Simulation summary

formula & symmetry & system & functional & remark & result & lab value \\
\hline
dicobalt boride & I4/mcm & biaxial ε_∥ = +0.8%, (001) plane & HSE06 & - & density of states within about 0.2 eV of the Fermi level 0.239 states/eV per atom; spin polarisation near the Fermi level -14.85 %; largest spin moment on one atom 1.701 μB; energy relative to the unstrained cell 1.304 meV/atom; mean in-plane stress, positive in tension 2.103 GPa & unstrained Co2B (tetragonal I4/mcm): ordered moment = 0.76 μB (for Co, magnetization) \\
Ag3 Al2 Zn3 & C2/m & (010) slab, 11.4 Å thick layer & SCAN+rVV10 & - & density of states within about 0.2 eV of the Fermi level 0.320 states/eV per atom & - \\
FeCo8 & I4/mmm & -1.6% uniaxial strain along [100] & r2SCAN & - & density of states within about 0.2 eV of the Fermi level 0.689 states/eV per atom; spin polarisation near the Fermi level -64.19 %; largest spin moment on one atom 2.805 μB & - \\
Sb1 V2 & I4/mmm & - & rSCAN & - & density of states within about 0.2 eV of the Fermi level 0.947 states/eV per atom; mean Fermi velocity 3.353 10⁵ m/s & - \\
Ni1 S3 Sr1 & P63/mmc & - & AM05 & - & density of states within about 0.2 eV of the Fermi level 0.487 states/eV per atom & - \\
Lu1 Os1 Si3 & I4mm & in the LaOsSi3 lattice & revTPSS & - & density of states within about 0.2 eV of the Fermi level 0.361 states/eV per atom & - \\
Ga1 Ni2 Pt1 Sc4 & R-3m & - & TM & - & density of states within about 0.2 eV of the Fermi level 0.637 states/eV per atom & - \\
Pt3 S2 Se3 Te1 & Cm & - & HSE06+D3(BJ) & - & density of states within about 0.2 eV of the Fermi level 0.127 states/eV per atom & - \\
4H-silver & - & (11-20) slab, 7.2 Å thick layer & SCAN+rVV10 & doubtful & density of states within about 0.2 eV of the Fermi level 0.195 states/eV per atom & - \\
In3Al2N4As & R3m & -2% biaxial strain in the (10-10) plane & r2SCAN & - & density of states within about 0.2 eV of the Fermi level 0.050 states/eV per atom; energy relative to the unstrained cell 9.048 meV/atom; mean in-plane stress, positive in tension -4.593 GPa & - \\
Al2 Co3 Pt1 & Cm & - & HISS & - & density of states within about 0.2 eV of the Fermi level 0.237 states/eV per atom; spin polarisation near the Fermi level -5.50 %; largest spin moment on one atom 1.925 μB & - \\
Ga1 La2 Si2 & Immm & - & PBEsol & - & density of states within about 0.2 eV of the Fermi level 0.751 states/eV per atom; shear modulus (Hill average) 40.97 GPa; Young's modulus (Hill average) 103.2 GPa; Drude plasma energy (mean over directions) 3.643 eV; resistivity times mean free path, ρλ (mean over directions) 16.64 10⁻¹⁶ Ω m²; Poisson's ratio (Hill average) 0.259 & - \\
Ga1 Ir2 Ti1 & I4/mmm & [001] axis strained uniaxially by -2% & r2SCAN & - & density of states within about 0.2 eV of the Fermi level 0.235 states/eV per atom; mean Fermi velocity 7.377 10⁵ m/s; energy relative to the unstrained cell 4.568 meV/atom; uniaxial stress, positive in tension -5.259 GPa & - \\
Al2 Cu1 Ti1 & R3m & - & HISS & - & density of states within about 0.2 eV of the Fermi level 0.316 states/eV per atom & - \\
Ag2 Al1 Hg1 Sc4 & R-3m & - & WC & - & density of states within about 0.2 eV of the Fermi level 0.899 states/eV per atom & - \\
Mo1 V4 & - & (0001) thin film, ~9 Å slab cut parallel to the {111} planes of the cubic parent structure & HSE06 & - & density of states within about 0.2 eV of the Fermi level 0.799 states/eV per atom & - \\